Within DFT-PBE, Ba [Fm-3m] is found to have a heat capacity at 300 K under constant pressure of 26.34 J/(mol K) and a standard entropy at 298.15 K of 63.64 J/(mol K). Measurements on Ba (Im-3m) find a heat capacity of 28.2 J/(mol K) (298 K) and a standard entropy of 62.5 J/(mol K) (298.15 K, evaluated compilation).

rock-salt KBr (at 6 GPa) was studied in DFT-PBEsol, where its heat capacity at 300 K under constant pressure equals 48.78 J/(mol K) and its standard entropy at 298.15 K equals 81.32 J/(mol K). When KBr (Fm-3m) at ambient pressure is measured, the heat capacity is 12.82 cal/(mol K) (298 K). When KBr (cubic, Fm-3m) at ambient pressure is measured, the standard entropy is 95.9 J/(mol K) (298 K).

Mg<sub>2</sub>PI [R-3m] was studied in DFT-PBEsol, where its heat capacity at 300 K under constant pressure equals 95.84 J/(mol K), its standard entropy at 298.15 K equals 137.68 J/(mol K) and its directionally averaged long-wavelength refractive index equals 2.749.